Calculated properties

Within DFT (r2SCAN), Fe5Ni4 [I4/mmm, no. 139] is found to have a spontaneous magnetization of 1.95 T and a Fermi-level spin polarization of -32 %.

Cs3CaTc2O8 [P-3m1] was studied in DFT (r2SCAN), where its spontaneous magnetization equals 0.12 T and its Fermi-level spin polarization equals 100 %.

Gd2Re2Si2B [C2/m, no. 12] was studied in DFT (r2SCAN), where its spontaneous magnetization equals 1.34 T and its Fermi-level spin polarization equals 9 %.

Na2U2HfSe6 [C2/m] was studied in r²SCAN+rVV10, where its spontaneous magnetization equals 0.23 T and its Fermi-level spin polarization equals 100 %.

YNi4 [C2/m, no. 12] was studied in DFT (r2SCAN), where its spontaneous magnetization equals 0.19 T and its Fermi-level spin polarization equals -53 %.

Sc7Pd2Te2 [Imm2] was studied in DFT (r2SCAN), where its spontaneous magnetization equals 0.032 T and its Fermi-level spin polarization equals 3 %.

Mn3Pd12Al [P4/mmm, no. 123] was studied in DFT (r2SCAN), where its spontaneous magnetization equals 0.73 T and its Fermi-level spin polarization equals -26 %.

Mn2NiRh5B2 [P4/mbm, no. 127] was studied in DFT (r2SCAN), where its spontaneous magnetization equals 0.15 T and its Fermi-level spin polarization equals -17 %.

Ni2Pd4Pt3 [C2/m] was studied in DFT (r2SCAN), where its spontaneous magnetization equals 0.39 T and its Fermi-level spin polarization equals -32 %.

Na2UPu2S6 [C2/m, no. 12] was studied in r²SCAN+rVV10, where its spontaneous magnetization equals 0.50 T.

Fe2CuAl [F-43m, no. 216] was studied in DFT (r2SCAN), where its spontaneous magnetization equals 1.20 T and its Fermi-level spin polarization equals -31 %. When Fe2CuAl (F-43m) is measured, the saturation moment per atom is 0.825 μB (polycrystal, 5 K, SQUID magnetometry at 5 T).

Li3CrU2S6 [P-1, no. 2] was studied in DFT (r2SCAN), where its spontaneous magnetization equals 0.44 T.

HfMn3B2 [P6/mmm, no. 191] was studied in DFT (r2SCAN), where its spontaneous magnetization equals 1.00 T and its Fermi-level spin polarization equals -37 %.

Within r²SCAN+rVV10, CrTeI [Pmmn] is found to have a spontaneous magnetization of 0.39 T and a Fermi-level spin polarization of 61 %.

Within DFT (r2SCAN), Gd3RuO7 [Cmc2_1, no. 36] is found to have a spontaneous magnetization of 0.56 T.

Within r²SCAN+U, MgVF6 [C2] is found to have a spontaneous magnetization of 0.13 T.